Computed values

Compound  Symmetry  Case  measured  Method  Remark  Magnetic moment [μB/atom]
3R-cuprous ferrite  -  -  saturation moment per atom 1.25 μB (delafossite, rhombohedral, powder, in a saturating field, 8 K, pulsed-field magnetization)  r²SCAN+U+rVV10  -  0.00
Ru2CoAl2  I4/mmm  (001) surface, 14.0 Å film  -  r2SCAN meta-GGA  doubtful  0.61
tetragonal Pd₃Au  I4/mmm  -  -  r2SCAN meta-GGA  -  0.20
tetragonal HoSb₂O₄Cl  P4/mmm  -  -  TASK  -  0.50
Fe5Ni  Cmmm  -  -  r2SCAN meta-GGA  -  2.44
triclinic lithium iron fluorosulphate  P-1  -  -  r²SCAN+U  the magnetic order is undecided  0.12
monoclinic Mn₂Fe₃  C2/c  -  -  r2SCAN meta-GGA  -  3.17
TiPoO4  P21  -  -  r²SCANh  -  0.00
rhombohedral Ba₃BiO₆  R-3  -  -  r2SCAN meta-GGA  -  0.10
monoclinic Cu₂Ga₅O₂N  P2₁/c  -  -  r2SCAN meta-GGA  -  0.00
monoclinic Ni₄ScIn₆SnO₁₆  P2/m  -  -  r²SCANh  the magnetic order is undecided  0.00
tetragonal NaCa₃MgAlIr₂O₁₂  I4₁/a  -  -  r2SCAN meta-GGA  -  0.00
rhombohedral AuCrS₂  R-3m  -  -  r²SCAN50  -  0.00
trigonal Cs₂PdIrO₆  P-3m1  -  -  r2SCAN meta-GGA  -  0.00
tetragonal La₂YGe₂  P4/mbm  -  -  r2SCAN meta-GGA  -  0.19
V5Ga4  I4/mmm  -  -  r2SCAN meta-GGA  -  0.00
NiPS3  C2/m  -  -  LAK  in its own antiferromagnetic order  0.00
hexagonal InNbS₂  P-6m2  -  -  r2SCAN meta-GGA  -  0.00
Co3Zn2Ge2  R-3m  -  -  r2SCAN meta-GGA  the magnetic order is undecided  0.08
monoclinic TiW  P2₁/m  -  -  r2SCAN meta-GGA  -  0.00
tetragonal VNi₉Cu₂  P4/mmm  -  -  r2SCAN meta-GGA  -  0.28
trigonal K₃Ag₂MnCl₈  P-3m1  -  -  r²SCAN+U+rVV10  -  0.29
orthorhombic Cr₆NiRh₅  Immm  -  -  r2SCAN meta-GGA  -  0.00
monoclinic Li₃PaZr₂S₆  C2/m  -  -  r2SCAN meta-GGA  -  0.00
rhombohedral CaMn₃O₆  R3  -  -  r²SCAN50  -  0.10
tetragonal Cu₂MgO₂  I4₁/amd  -  -  r2SCAN meta-GGA  -  0.00
tetragonal CaCoAuSi₂  I-4m2  -  -  DFT (PBEsol)  -  0.21
tetragonal Ti₂MnCdC  I4/mmm  cell parameters taken from Sc₂MnCdC  -  HSE12s  -  0.49
tetragonal Mn₂AgAl₃  P4/mmm  -  -  r2SCAN meta-GGA  -  0.00
rhombohedral Sc₂MnGeO₆  R3  -  -  BEEF-vdW  -  0.50
rhombohedral Nb₃CrFe₈  R3m  -  -  r2SCAN meta-GGA  -  1.62
tetragonal VPt₁₂Zn₃  P4/mmm  -  -  r2SCAN meta-GGA  -  0.00